Computed values

formula; symmetry; system; observed; theory; remark; highest zone-center phonon frequency [cm-1]
CrCd3; Pm-3m; -; -; PBEsol; "not the ground state; without LO-TO splitting"; 168
Hf4Ru5Zn; P4/mmm; -; -; PET-MAD-S 1.6 (machine-learned potential); without LO-TO splitting; 214
Mg6ZnMnO8; P4/mmm; -; -; r2SCAN+U; without LO-TO splitting; 617
W2Ge3; I4/mmm; -; -; PBEsol; without LO-TO splitting; 230
Hf2TiRh3; P4/mmm; -; -; PBEsol; without LO-TO splitting; 234
RbVOBr3Cl; P1; -; -; r2SCAN+rVV10; without LO-TO splitting; 1024
alpha-NiMoO4; -; -; highest zone-centre phonon = 961.7 cm⁻¹ (single crystal, 295 K, Raman spectroscopy); r2SCAN+U; without LO-TO splitting; 987
Bi2AsTe; R-3m; -; -; PET-OMat-S (machine-learned potential); without LO-TO splitting; 131
SrPbS2O8; P-3m1; on the lattice of SrCaS2O8; -; HSE06; without LO-TO splitting; 1243
Cr4OF11; C2; -; -; r2SCAN+U; without LO-TO splitting; 650
tetragonal Mn3Ge; I4/mmm; -; -; r2SCAN; without LO-TO splitting; 277
CdAuP; P63/mmc; -; -; PBEsol; without LO-TO splitting; 242
β-FeB4O7; -; -; -; r2SCAN+U; without LO-TO splitting; 1189
Al3PAs2; P63mc; -; -; GFN1-xTB (tight binding); without LO-TO splitting; 429
InGa5BAs7; R3m; -; -; PET-OMAD-S+D3(BJ) (machine-learned potential); without LO-TO splitting; 627
RaSnH6; R-3; -; -; PBEsol; without LO-TO splitting; 1559
alpha-SnS; -; -3% biaxial strain in the (001) plane; -; r2SCAN; without LO-TO splitting; 300
Sn4S2SeTe; Cm; -; -; PBEsol; without LO-TO splitting; 191
Ti3Mo2; R-3m; -1% biaxial strain in the (0001) plane; -; HSE06; without LO-TO splitting; 258
Ba2LaF8; Immm; -; -; r2SCAN; "has imaginary modes; without LO-TO splitting"; 393
BaCoTeO5; C2/c; -; -; r2SCAN+U; "has imaginary modes; without LO-TO splitting"; 772
Ta3Ni4; I4/mmm; -; -; PET-OMat-S (machine-learned potential); without LO-TO splitting; 240
In2SnBi2; C2/m; -0.5% biaxial strain in the (100) plane; -; r2SCAN; without LO-TO splitting; 114
TiSe; P-6m2; -; -; PBEsol; without LO-TO splitting; 293